Calculated properties

We ran r²SCAN+rVV10 on BaSrZnP2 (space group Cmc21) (at 300 K) and found that its heat-carrier mean free path (median) is 20 nm, its median velocity of the phonons responsible for heat conduction is 2.2 km s⁻¹ and its thermal-conductivity-weighted median phonon lifetime is 8.9 ps.

We ran DFT (r2SCAN) on Y3Rh3Ga8 (space group Immm) and found that its average on-site IFC (Y) is 96 N/m, its average on-site IFC (Rh) is 145 N/m and its average on-site IFC (Ga) is 114 N/m.

We ran DFT (r2SCAN) on Li7PaO6 (space group P1, triclinic) and found that its electron effective mass is 46.00 m_0.

When F on Se's site in BaB2Se4 (space group Cc) (site 4a at 0.1 0.22 0.53) is calculated with r²SCAN+rVV10 with HSE06 band edges (remark: further charges may be stable), the (+1/-1) charge transition level above the VBM is 2.44 eV and the (+1/-1) charge transition level below the CBM is 0.48 eV.

We ran r²SCAN+rVV10 on Ti3TeSe6 (space group P-3m1, trigonal) and found that its number of electrons in occupied 3d states per Ti atom is 2.7, its occupied Ti 3d band center relative to the Fermi level is -2.94 eV, its number of electrons in occupied 5s states per Te atom is 2.0, its occupied Te 5s band center relative to the Fermi level is -10.50 eV, its number of electrons in occupied 5p states per Te atom is 4.0 and its occupied Te 5p band center relative to the Fermi level is -1.78 eV.

We ran DD-RSH-CAM on W_Ta in β-lithium orthotantalate and found that its (+1/0) charge transition level above the VBM is 4.96 eV, its (+1/0) charge transition level below the CBM is 2.99 eV, its (0/-1) charge transition level above the VBM is 6.06 eV, its (0/-1) charge transition level below the CBM is 1.89 eV, its (-1/-2) charge transition level above the VBM is 6.07 eV and its (-1/-2) charge transition level below the CBM is 1.87 eV.

When In2Al4P3Sb3 (space group P3m1, trigonal) is calculated with MACE-MPA-0 (machine-learned potential), the wavenumber of the lowest-lying optical phonon at the Brillouin zone centre (negative if imaginary) is 26.28 cm-1.

We ran hybrid DFT (HSE06) on 2H-niobium diselenide and found that its computed band gap is 0.00 eV. When NbSe2 (P63/mmc) is measured, the band gap is 0 eV (a metal, no gap).

When Bi3SbS6 (space group Cmc21, orthorhombic) is calculated with r²SCAN+rVV10, the density of states effective mass for electrons is 2.0 m_0, the NC (300 K) is 7.2e+19 cm⁻³, the splitting between the lowest and second-lowest conduction bands is 0.00 eV, the effective mass of holes is 1.3 m_0, the mdh* is 2.4 m_0 and the effective density of states for holes at room temperature is 9.1e+19 cm⁻³.

We ran r²SCAN+U on LiMnO(PO4) (space group P-1) and found that its AFM ordering temperature (TN) is 61 K, its mean-field ordering temperature is 132 K, its Weiss constant θ is -103 K, its magnon energy bandwidth is 25 meV, its highest magnon speed is 10 km s⁻¹ and its velocity of the slowest spin waves is 3.1 km s⁻¹.

When orthorhombic iodine is calculated with GW (G0W0@HSE06), the computed minimum direct band gap is 2.506 eV. Experimentally, it has a band gap of 1.3 eV.

We ran hybrid DFT (HSE06) on K_Ba in Ba3InSe4Br (space group I4/mcm, tetragonal) (8h position, fractional coordinates 0.15, 0.65, 0) and found that its (+1/-1) charge transition level above the VBM is 0.72 eV and its (+1/-1) charge transition level below the CBM is 2.43 eV.

We ran r²SCAN+rVV10 on C9H9NNaO7PS (space group P-1, triclinic) and found that its energy above the convex hull is 240 meV atom⁻¹, its cohesive energy is 4.91 eV per atom and its crystallographic density Dx is 1.80 g/cm^3.

When AlSnO(BO3) (space group Pnma, orthorhombic) is calculated with DFT (r2SCAN), the number of electrons in occupied 3p states per Al atom is 0.7, the band center ε_3p − E_VBM of occupied Al states is -5.85 eV, the number of electrons in occupied 5s states per Sn atom is 1.6, the band center ε_5s − E_VBM of occupied Sn states is -4.27 eV, the number of electrons in occupied 5p states per Sn atom is 1.2 and the band center ε_5p − E_VBM of occupied Sn states is -3.37 eV.

When KNa4H5 (space group C2/m) is calculated with DFT (r2SCAN), the E(VB) − E(VB−1) is 0.04 eV.

When Sc8Cu2In (space group C2/m, monoclinic) is calculated with DFT (r2SCAN), the net spin moment is 0.10 μB per atom.